First-principles data

r2SCAN+rVV10 run on PdAuF6 (P-1) finished: isochoric molar heat capacity at 50 K = 41.6 J/(mol K), isochoric molar heat capacity at 100 K = 87.2 J/(mol K), isochoric molar heat capacity at 200 K = 141.6 J/(mol K), isochoric molar heat capacity at 298 K = 167.2 J/(mol K), isochoric molar heat capacity at 600 K = 189.6 J/(mol K), isochoric molar heat capacity at 1000 K = 196.0 J/(mol K)
r²SCAN run on hexagonal gadolinium(III) oxide (Gd2O3) finished: isochoric molar heat capacity at 50 K = 22.5 J/(mol K), isochoric molar heat capacity at 100 K = 51.5 J/(mol K), isochoric molar heat capacity at 200 K = 87.0 J/(mol K), isochoric molar heat capacity at 298 K = 104.0 J/(mol K), isochoric molar heat capacity at 600 K = 118.5 J/(mol K), isochoric molar heat capacity at 1000 K = 122.5 J/(mol K) [lab value: Gd2O3 (Ia-3): heat capacity = 106.7 J/(mol K) (298.15 K, evaluated compilation)]
r²SCAN run on orthorhombic MnCoSi (Pnma) finished: isochoric molar heat capacity at 50 K = 8.4 J/(mol K), isochoric molar heat capacity at 100 K = 30.6 J/(mol K), isochoric molar heat capacity at 200 K = 55.5 J/(mol K), isochoric molar heat capacity at 298 K = 64.8 J/(mol K), isochoric molar heat capacity at 600 K = 72.0 J/(mol K), isochoric molar heat capacity at 1000 K = 73.8 J/(mol K)
r2SCAN+rVV10 run on AgCd2InSe4 (I-42m) finished: isochoric molar heat capacity at 50 K = 90.4 J/(mol K), isochoric molar heat capacity at 100 K = 148.8 J/(mol K), isochoric molar heat capacity at 200 K = 184.0 J/(mol K), isochoric molar heat capacity at 298 K = 192.0 J/(mol K), isochoric molar heat capacity at 600 K = 197.6 J/(mol K), isochoric molar heat capacity at 1000 K = 199.2 J/(mol K)
r²SCAN run on ScB2C2 (Pbam) finished: isochoric molar heat capacity at 50 K = 2.5 J/(mol K), isochoric molar heat capacity at 100 K = 15.5 J/(mol K), isochoric molar heat capacity at 200 K = 43.5 J/(mol K), isochoric molar heat capacity at 298 K = 65.5 J/(mol K), isochoric molar heat capacity at 600 K = 100.5 J/(mol K), isochoric molar heat capacity at 1000 K = 114.5 J/(mol K)
r²SCAN run on V4AlC3 MAX phase (P63/mmc) finished: isochoric molar heat capacity at 50 K = 6.4 J/(mol K), isochoric molar heat capacity at 100 K = 42.4 J/(mol K), isochoric molar heat capacity at 200 K = 105.6 J/(mol K), isochoric molar heat capacity at 298 K = 141.6 J/(mol K), isochoric molar heat capacity at 600 K = 180.8 J/(mol K), isochoric molar heat capacity at 1000 K = 192.8 J/(mol K)
r²SCAN run on CuGa5S8 (P-42m) finished: isochoric molar heat capacity at 50 K = 77 J/(mol K), isochoric molar heat capacity at 100 K = 171 J/(mol K), isochoric molar heat capacity at 200 K = 274 J/(mol K), isochoric molar heat capacity at 298 K = 311 J/(mol K), isochoric molar heat capacity at 600 K = 339 J/(mol K), isochoric molar heat capacity at 1000 K = 346 J/(mol K)
r²SCAN run on C15 TiCo2 finished: isochoric molar heat capacity at 50 K = 14.1 J/(mol K), isochoric molar heat capacity at 100 K = 40.2 J/(mol K), isochoric molar heat capacity at 200 K = 62.4 J/(mol K), isochoric molar heat capacity at 298 K = 68.7 J/(mol K), isochoric molar heat capacity at 600 K = 73.2 J/(mol K), isochoric molar heat capacity at 1000 K = 74.1 J/(mol K)
r2SCAN+U run on Mn2ZrSnO6 (R3) finished: isochoric molar heat capacity at 50 K = 26 J/(mol K), isochoric molar heat capacity at 100 K = 83 J/(mol K), isochoric molar heat capacity at 200 K = 160 J/(mol K), isochoric molar heat capacity at 298 K = 198 J/(mol K), isochoric molar heat capacity at 600 K = 234 J/(mol K), isochoric molar heat capacity at 1000 K = 244 J/(mol K)
r2SCAN+U+rVV10 run on Mn(OH)Cl (Pnma) finished: isochoric molar heat capacity at 50 K = 17.6 J/(mol K), isochoric molar heat capacity at 100 K = 38.8 J/(mol K), isochoric molar heat capacity at 200 K = 62.4 J/(mol K), isochoric molar heat capacity at 298 K = 74.0 J/(mol K), isochoric molar heat capacity at 600 K = 86.0 J/(mol K), isochoric molar heat capacity at 1000 K = 90.4 J/(mol K)
r²SCAN run on SnSiO3 (P2/c) finished: isochoric molar heat capacity at 50 K = 19.5 J/(mol K), isochoric molar heat capacity at 100 K = 41.0 J/(mol K), isochoric molar heat capacity at 200 K = 70.0 J/(mol K), isochoric molar heat capacity at 298 K = 87.0 J/(mol K), isochoric molar heat capacity at 600 K = 110.5 J/(mol K), isochoric molar heat capacity at 1000 K = 119.0 J/(mol K)
r2SCAN+rVV10 run on rock-salt europium(II) telluride (EuTe) (Fm-3m) finished: isochoric molar heat capacity at 50 K = 29.2 J/(mol K), isochoric molar heat capacity at 100 K = 43.0 J/(mol K), isochoric molar heat capacity at 200 K = 48.0 J/(mol K), isochoric molar heat capacity at 298 K = 49.0 J/(mol K), isochoric molar heat capacity at 600 K = 49.6 J/(mol K), isochoric molar heat capacity at 1000 K = 49.8 J/(mol K) [lab value: heat capacity = 52.17 J/(mol K)]
r²SCAN run on Sr3Al3N5 (P-1) finished: isochoric molar heat capacity at 50 K = 34 J/(mol K), isochoric molar heat capacity at 100 K = 84 J/(mol K), isochoric molar heat capacity at 200 K = 160 J/(mol K), isochoric molar heat capacity at 298 K = 204 J/(mol K), isochoric molar heat capacity at 600 K = 252 J/(mol K), isochoric molar heat capacity at 1000 K = 266 J/(mol K)
r²SCAN run on π-gadolinium borate (GdBO3) (C2/c) finished: isochoric molar heat capacity at 50 K = 11.0 J/(mol K), isochoric molar heat capacity at 100 K = 30.5 J/(mol K), isochoric molar heat capacity at 200 K = 59.5 J/(mol K), isochoric molar heat capacity at 298 K = 79.5 J/(mol K), isochoric molar heat capacity at 600 K = 107.5 J/(mol K), isochoric molar heat capacity at 1000 K = 118.0 J/(mol K)
r²SCAN run on L12 TiPt3 (Pm-3m) finished: isochoric molar heat capacity at 50 K = 35.6 J/(mol K), isochoric molar heat capacity at 100 K = 71.6 J/(mol K), isochoric molar heat capacity at 200 K = 91.2 J/(mol K), isochoric molar heat capacity at 298 K = 95.6 J/(mol K), isochoric molar heat capacity at 600 K = 98.8 J/(mol K), isochoric molar heat capacity at 1000 K = 99.6 J/(mol K)
r²SCAN run on Ba3NF3 (P21/m) finished: isochoric molar heat capacity at 50 K = 58.8 J/(mol K), isochoric molar heat capacity at 100 K = 114.1 J/(mol K), isochoric molar heat capacity at 200 K = 153.3 J/(mol K), isochoric molar heat capacity at 298 K = 163.8 J/(mol K), isochoric molar heat capacity at 600 K = 171.5 J/(mol K), isochoric molar heat capacity at 1000 K = 173.6 J/(mol K)